DFT results

[DFT-r2SCAN] IrO8Ti2W (Cmm2): average volume per atom = 10.8 Å^3/atom
[DFT-r2SCAN] AcB2O6Tl (C2/c): energy above hull (E_hull) = 58 meV/atom, energy of cohesion = 5.98 eV atom⁻¹, ρ = 6.97 g/cm^3, heat of formation with spin-orbit effects included = -2.466 eV atom⁻¹
[DFT-HSE06] F4Se (P212121): theoretical bandgap = 6.11 eV
[DFT-PBEsol] rhombohedral Sb2Te3: aggregate shear modulus = 24.5 GPa, isotropic Young's modulus = 60.3 GPa, ν (polycrystalline) = 0.231, single-crystal elastic constant C11 = 80.3 GPa, single-crystal elastic constant C12 = 19.5 GPa, single-crystal elastic constant C13 = 25.1 GPa [observed: shear modulus = 18 GPa (polycrystal, 300 K, resonant ultrasound), Young's modulus = 45 GPa (polycrystal, 300 K, resonant ultrasound)]
[DFT-r2SCAN] Sc4AuAlC2 (P-6m2): enthalpy of formation = -0.61 eV atom⁻¹
[DFT-r2SCAN] Al2Co3Mn (P-3m1), (0001) slab, Co termination above Al, Co and Al: work function φ = 4.34 eV
[DFT-PBEsol] Li8Pb (I4/mmm), in the unit cell of Li8Ge: density of electronic states g(E) within roughly 0.2 eV on either side of the Fermi level = 0.380 states/eV per atom, single-crystal elastic constant C11 = 49.59 GPa, single-crystal elastic constant C12 = 4.15 GPa, single-crystal elastic constant C13 = 19.81 GPa, single-crystal elastic constant C33 = 47.35 GPa, single-crystal elastic constant C44 = 15.92 GPa
[DFT-r2SCAN] Co2ScSi3 (C2/m): plasma frequency ωp = 2.77 eV, Fermi velocity vF (rms) = 3.69 ×10⁵ m/s, ρ0λ product = 25.9 ×10⁻¹⁶ Ω m², min. plasma freq. = 1.54 eV, largest principal plasma frequency = 4.17 eV, ρλ product along the best axis = 12.4 ×10⁻¹⁶ Ω m²
[revPBE] rutile TiO2 (P42/mnm): enthalpy of formation = -2.85 eV atom⁻¹ [observed: formation enthalpy = -912 kJ/mol (rutile, 298 K)]
[DFT-r2SCAN] Cu3GeS2Se2 (C2): electric field gradient (EFG) Vzz at germanium nuclei = -0.34 ×10²¹ V/m², electric field gradient asymmetry η at the germanium nucleus = 0.55, absolute value of eQV_zz/h at the germanium nucleus = 1.62 MHz, highest-frequency Ge NQR line = 0.263 MHz, electric field gradient (EFG) Vzz at selenium nuclei = 28.5 ×10²¹ V/m², electric field gradient asymmetry η at the selenium nucleus = 0.06
[DFT-HSE06] O5SeU (P21/m): theoretical smallest valence-to-conduction band separation at the same k-point = 4.19 eV, bandgap calculated with spin–orbit coupling (SOC) = 3.86 eV, theoretical min. direct gap (incl. SOC) = 3.87 eV
[r2SCAN+SOC] Ca2Ge7O16 (P-4b2), p-type conduction (remark: The holes are so heavy that they may hop rather than move in bands, which the calculation assumes): S (900 K, doping 1e+18 cm⁻³) = 859 uV/K, S (900 K, doping 1e+19 cm⁻³) = 661 uV/K, S (900 K, doping 1e+20 cm⁻³) = 462 uV/K, S (900 K, doping 1e+21 cm⁻³) = 265 uV/K
[r2SCAN+rVV10] NaSe2Tb (R-3m): enthalpy of formation = -2.00 eV atom⁻¹
[DFT (LDA)] β-As2Te3, +0.8% biaxial strain parallel to (0001): lowest Γ-point phonon frequency excluding acoustic modes (imaginary reported as negative) = 44.96 cm^-1
[r2SCAN+rVV10] Cl4MgNa2 (Pbam): EST(h⁺) = 0.90 eV, self-trapped hole (STH) level above Ev = 2.77 eV
[r2SCAN+rVV10] AsBa4S2 (Cmcm): Ba–S nearest-neighbor distance = 3.09 Å, Ba–As nearest-neighbor distance = 3.31 Å
[r2SCAN+rVV10] BiAlO3(11-20)/PbSe(110) junction: closest atomic contact across the interface = 2.41 Å
[DFT-r2SCAN] Rh5Sn2Ge (Pbam): plasma frequency ωp = 2.41 eV, Fermi velocity vF (rms) = 2.00 ×10⁵ m/s, ρ0λ product = 18.7 ×10⁻¹⁶ Ω m², min. plasma freq. = 2.05 eV, largest principal plasma frequency = 2.64 eV, ρλ product along the best axis = 16.6 ×10⁻¹⁶ Ω m²
[r2SCAN+rVV10] Li2Mg[B6O7(OH)6]2·2H2O (P-1): electron effective mass at 10° from [01−1] = 0.53 m_0, electron effective mass at 11° from the normal to the bc plane = 0.63 m_0, electron effective mass at 3° from [011] = 0.65 m_0
[DFT-r2SCAN] B2Hf2Ni (Cmmm): smallest boron–boron separation d_min = 1.83 Å, Ni–B nearest-neighbor distance = 2.37 Å, Hf–B nearest-neighbor distance = 2.48 Å
[r2SCAN+rVV10] C17H12BrNO (P-1): energy above hull (E_hull) = 212 meV/atom, energy of cohesion = 5.32 eV atom⁻¹, ρ = 1.69 g/cm^3
[BEEF-vdW] NbO4Pb2 (I4/mmm), in the unit cell of Ba2NbO4: density of electronic states g(E) within roughly 0.2 eV on either side of the Fermi level = 0.464 states/eV per atom
[r2SCAN+rVV10 with HSE06 band edges] MgF2(100)/Na4OI2(001) junction: VBO (film − the substrate) = -5.33 eV, CBO (film − the substrate) = 0.577 eV
[r2SCAN+rVV10] C7H6Br2N4Zn (P21/c): density of states effective mass for electrons = 14 m_0, NC (300 K) = 1.3e+21 cm⁻³, energy separation between the two lowest conduction bands = 0.00 eV, hole effective mass = 3.7 m_0, DOS effective mass m*_DOS (holes) = 8.8 m_0, 300 K effective density of valence-band states NV = 6.5e+20 cm⁻³
[DFT-r2SCAN] FeV3 (Pm-3n), neutral point defect v_V, V-rich: E_f (unrelaxed) = 3.64 eV, ΔM_tot = 0.0 μ_B
[DD-RSH-CAM with spin-orbit coupling] O15Sr5Ta4 (P-3m1): theoretical bandgap = 5.55 eV [observed: band gap = 4.75 eV (powder)]
[DFT-r2SCAN] LaRu2Ge2 (I4/mmm): enthalpy of formation = -0.74 eV atom⁻¹
[DFT-r2SCAN] PMCA Cu2S4SnZn: average Cu vibrational frequency ωav = 114 cm^-1, average Zn vibrational frequency ωav = 144 cm^-1, average Sn vibrational frequency ωav = 141 cm^-1, average S vibrational frequency ωav = 267 cm^-1
[DFT-r2SCAN] Mo2SiP (Imm2): enthalpy of formation = -0.47 eV atom⁻¹
[DFT-PBEsol] AsCo2MgP (Cm) (remark: doubtful: it relaxed to a cell whose proportions differ from the given one's by over 8%): enthalpy of formation = -0.50 eV atom⁻¹
[DFT-r2SCAN] ScMn6Sn4Ge2 (P6/mmm): logarithmic derivative of the magnetic moment with respect to volume = 1.02, modulus of hydrostatic compression = 69.6 GPa
[r2SCAN+rVV10 with HSE06 band edges] HgCdS2 (Pmn21), Li on Cd's site, in the growth that favours it most: energy of formation for net charge +1 with the electron chemical potential at the VBM = 0.51 eV, energy of formation for net charge -1 with the electron chemical potential at the VBM = 1.04 eV